Simulation summary

LaLuY<sub>2</sub>O<sub>6</sub> (space group No. 6); DFT-r2SCAN; unit cell dimension a: 5.869 Å; cell parameter along the b axis: 3.670 Å; unit cell dimension c: 6.525 Å; crystallographic density D<sub>x</sub>: 6.946 g/cm^3; average distance from each atom to its closest neighbor: 2.260 Å; cell angle beta (conventional cell): 90.99 deg
RbAmCO<sub>5</sub> (space group No. 194), substitutional hafnium on the americium site, 1 out of 6; DFT-PBEsol; unit cell dimension a: 5.020 Å; unit cell dimension c: 11.23 Å; mean dopant–neighbour distance over the 2 closest atoms: 1.938 Å; volume change per atom: 1.808 %
CaY<sub>2</sub>Te<sub>3</sub> (space group No. 164), substitutional selenium on the tellurium site (next to 3 Ca and 3 Y), 1 out of 27; DFT-r2SCAN; unit cell dimension a: 4.405 Å; unit cell dimension c: 10.72 Å; mean dopant–neighbour distance over the 6 closest atoms: 3.017 Å; volume change per atom: -0.736 %
aluminum antimonide (AlSb) (space group No. 63); DFT-PBEsol; unit cell dimension a: 5.609 Å; cell parameter along the b axis: 6.318 Å; unit cell dimension c: 5.190 Å; crystallographic density D<sub>x</sub>: 5.372 g/cm^3; average distance from each atom to its closest neighbor: 2.804 Å; vs observed: AlSb (F-43m): density = 4.26 g/cm³ (300 K)
SnSSe (space group No. 12); HSE06+D3; unit cell dimension a: 25.84 Å; cell parameter along the b axis: 3.733 Å; unit cell dimension c: 6.451 Å; crystallographic density D<sub>x</sub>: 5.062 g/cm^3; average distance from each atom to its closest neighbor: 2.608 Å; cell angle beta (conventional cell): 104.3 deg
K<sub>2</sub>PtC<sub>6</sub>N<sub>6</sub> (space group No. 162); DFT-PBEsol; unit cell dimension a: 7.381 Å; unit cell dimension c: 6.742 Å; crystallographic density D<sub>x</sub>: 2.242 g/cm^3; average distance from each atom to its closest neighbor: 1.446 Å; vs observed: a = 7.393, c = 6.661 Å (296 K, diffraction)
K2Ca(CO3)2 (space group R-3m); rVV10; unit cell dimension a: 5.406 Å; unit cell dimension c: 17.902 Å; vs observed: a = 5.38, c = 18.12 Å (bütschliite)
WMoPtAl<sub>9</sub> (space group No. 149), substitutional tin on the aluminum site (site 4 of 4), 1 out of 27; DFT-r2SCAN; unit cell dimension a: 4.956 Å; unit cell dimension c: 8.651 Å; mean dopant–neighbour distance over the 12 closest atoms: 2.828 Å; volume change per atom: 1.710 %